Calculated properties

According to r2SCAN meta-GGA, ordered In0.5Ga0.5N (space group R3m) has a density of 6.558 g/cm³, a mean nearest-neighbor separation of 2.010 Å, an a-axis length of 3.353 Å, a length of lattice vector c of 33.17 Å and an average distance from the N site to its 4 nearest neighbors of 2.062 Å.

According to r²SCAN+rVV10, Y6CuSb2 (space group P-62m) (remark: metallic, and in good metals electrons carry most of the heat) has a ratio of bulk to shear moduli (K/G) of 1.72, a longitudinal acoustic velocity of 4.47 km/s, a speed of sound (transverse waves) of 2.56 km/s, a vm of 2.84 km/s, a Debye temperature θD of 282 K and a minimum lattice thermal conductivity κ_min of 0.59 W/(m K).

At the r2SCAN meta-GGA level, Sc4SnSbN2 (space group P-6m2) shows a σ_abs/V for a small spherical nanoparticle in water at λ = 400–700 nm of 20 μm²/μm³ and a σ_abs/V for a small spherical nanoparticle in water at λ = 700–1350 nm of 4.7 μm²/μm³.

According to r²SCAN+rVV10, Sr6TeSe5 (space group C2/m) has an effective hole mass 4° away from the [101] direction of 0.79 m0, a hole effective mass along [010] of 0.81 m0 and an effective hole mass 4° away from the [10−1] direction of 0.85 m0.

At the r2SCAN meta-GGA level, ZrCuSiAs (space group P4/nmm) shows a formation energy per atom of -0.7 eV per atom.

According to r2SCAN meta-GGA, La4Rh3Au (space group Pmm2) has a formation energy per atom of -0.8 eV per atom.

At the DFT (PBEsol) level, V6PtIn (space group Pm-3) (remark: without LO-TO splitting) shows an ω_max(Γ) of 301 cm⁻¹.

According to r²SCANh, Cd2Zn2TeSe3 (space group C2) (remark: without LO-TO splitting) has an ω_max(Γ) of 209 cm⁻¹.

At the HSE06 hybrid DFT level, Pt2NiIn (space group P4/mmm) shows an electronic density of states near the Fermi level (within about 0.2 eV) of 0.323 states/eV per atom, a spin polarization ratio near the Fermi energy of -39.11 % and a largest atomic spin magnetic moment of 1.143 μB.

At the r2SCAN meta-GGA level, Sr2Pt3AgGe4 (space group P-4m2) shows a principal EFG component Vzz at the Sr site of 1.45 ×10²¹ V/m², an EFG asymmetry parameter η at the Sr site of 0.92, a magnitude of the Sr quadrupole coupling constant of 10.7 MHz, a highest Sr NQR frequency of 1.65 MHz, a principal EFG component Vzz at the Ag site of 4.21 ×10²¹ V/m² and an EFG asymmetry parameter η at the Ag site of 0.00.

According to r²SCAN+U, LiCoAsO4 (space group Pnma) (at 300 K) has a cubic anharmonic force as a percentage of the harmonic force at classical thermal displacements of 16, a Γ_4ph as a percentage of Γ_total for heat-carrying phonons of 15 and a tunnelling contribution as a percentage of thermal conductivity of 22.

At the r²SCAN+rVV10 level, C10H14Br2ClN (space group P-1) shows a minimum H–N interatomic distance of 1.04 Å, a minimum C–H interatomic distance of 1.08 Å, a nearest-neighbour spacing d(C–C) of 1.39 Å, a minimum C–Br interatomic distance of 1.89 Å and a minimum H–Cl interatomic distance of 2.07 Å.

According to r²SCAN+rVV10, In3BrCl3 (space group R3c) has an average volume per atom of 27 Å^3/atom.

At the r2SCAN meta-GGA level, the neutral O vacancy (V_O) in orthorhombic perovskite zinc metagermanate (Wyckoff position 8d at (0.19, 0.56, 0.68), in the O-rich limit) shows an E_f of 4.6 eV.

At the r2SCAN meta-GGA level, La8Ga2Si (space group C2/m) shows a σ_abs/V for a small spherical nanoparticle in water at λ = 400–700 nm of 14 μm²/μm³ and a σ_abs/V for a small spherical nanoparticle in water at λ = 700–1350 nm of 4.1 μm²/μm³.

At the r²SCAN+rVV10 level, Ba2SbTeSe5 (space group Cmc21) shows a mean energy of the filled tellurium 5s states measured from the Fermi level of -11.63 eV, a per-atom electron population of the occupied Te(5p) states of 3.7, a mean energy of the filled tellurium 5p states measured from the Fermi level of -3.69 eV, a per-atom electron population of the occupied Se(4p) states of 4.8 and a mean energy of the filled selenium 4p states measured from the Fermi level of -2.66 eV.

According to r2SCAN meta-GGA, Ga substituting for In in Mg2Ag3In (space group Cmmm) (16.7% Ga) has an a-axis length of 4.672 Å, a b-axis length of 14.03 Å, a length of lattice vector c of 6.719 Å, a mean distance between the dopant and its 14 nearest neighbours of 3.053 Å and a ΔV_atom/V_atom of -0.984 %.

According to r2SCAN meta-GGA, KNaTa2O6 (space group Amm2) (remark: doubtful) has an electron effective mass m* of 0.42 m0.

According to PBEsol+SOC, the (100) LiGdO2 surface (space group Pnma) (11.3 Å thick layer) has a specific surface energy of 1.2 J/m2.

At the HSE06 + spin-orbit coupling level, CaSn4Te5 (space group Immm) shows an intrinsic a-axis thermopower at 300 K of 235 μV K⁻¹, an intrinsic a-axis thermopower at 600 K of 188 μV K⁻¹, an intrinsic a-axis thermopower at 900 K of 155 μV K⁻¹, a thermopower S (undoped, b direction, 300 K) of 80 μV K⁻¹, a thermopower S (undoped, b direction, 600 K) of -4 μV K⁻¹ and a thermopower S (undoped, b direction, 900 K) of -5 μV K⁻¹.

According to HSE06 hybrid DFT, scandium monoselenide (space group P-6m2) has a calculated energy gap of 0.0 eV.

Measurements on Cs3Fe2Cl9 (P63/mmc) find a Néel temperature of 5.4 K (roughly, by neutron diffraction, on a powder). At the r²SCAN+U+rVV10 level, Cs3Fe2Cl9 (space group P-3m1) shows a TN of 100 K, a T_MFA of 218 K, a Weiss temperature θW of -278 K, a magnon bandwidth of 21 meV, a max. magnon speed of 9.0 km/s and a spin-wave velocity along the slowest direction of 5.8 km/s.

According to r2SCAN meta-GGA, PdZnAl (space group I4mm) has a per-atom electron population of the occupied Pd(4d) states of 9.4, a mean energy of the filled palladium 4d states measured from the Fermi level of -3.88 eV, a per-atom electron population of the occupied Zn(3d) states of 9.9, a mean energy of the filled zinc 3d states measured from the Fermi level of -7.81 eV, a per-atom electron population of the occupied Al(3p) states of 2.6 and a mean energy of the filled aluminum 3p states measured from the Fermi level of -4.14 eV.

According to r2SCAN meta-GGA, Ba2PdIn7 (space group P-4m2) has a ħω_p (intraband, unscreened) of 4.14 eV, a lowest of the three principal unscreened plasma energies of 3.07 eV, a lowest plasmon frequency of 10.54 eV, a plasmonic figure of merit −ε′/ε″ at 633 nm of 0.27, an absorptance averaged over the solar spectrum in the opaque limit of 39 % and a visible light transmittance of a 10 nm film of 23 %.

At the r²SCAN+U+rVV10 level, chromium pentafluoride (space group C2/c) shows a hole effective mass along [010] of 9.1 m0, an effective hole mass along a direction tilted 2° from the c axis of 9.1 m0 and a hole effective mass at 2 degrees from the direction perpendicular to the bc plane of 22 m0.

According to r2SCAN meta-GGA, Hf2RhGe (space group P21/m) has a per-atom electron population of the occupied Ge(4p) states of 3.2 and a mean energy of the filled germanium 4p states measured from the Fermi level of -3.39 eV.

According to r²SCAN+rVV10, P2N7H12Br (space group P-1) has an electron effective mass m* of 0.48 m0.

According to r²SCAN+U, the (001) Ba2FeO3F surface (space group P4/nmm) (F termination above Ba) has an isotropic surface stress f (tensile positive) of 0.6 N/m.

At the r2SCAN meta-GGA level, Fe3PdPt12 (space group P4/mmm) shows a Fe 3d PDOS at EF (states/eV/Fe atom) of 0.39, a Pd 4d PDOS at EF (states/eV/Pd atom) of 0.63 and a Pt 5d PDOS at EF (states/eV/Pt atom) of 0.67.

At the r2SCAN meta-GGA level, SrInGe (space group C2/m) shows a formation energy per atom of -0.6 eV per atom.

At the r2SCAN meta-GGA level, Hf5CrSb2 (space group I4/mcm) shows a total magnetic moment per atom of 0.0 μB/atom.

At the r2SCAN meta-GGA level, ordered Sr0.5Ca0.5F (space group R-3m) shows a 1D u_rms(Sr) at 0 K of 0.044 Å, a 1D u_rms(Ca) at 0 K of 0.056 Å and a 1D u_rms(F) at 0 K of 0.066 Å.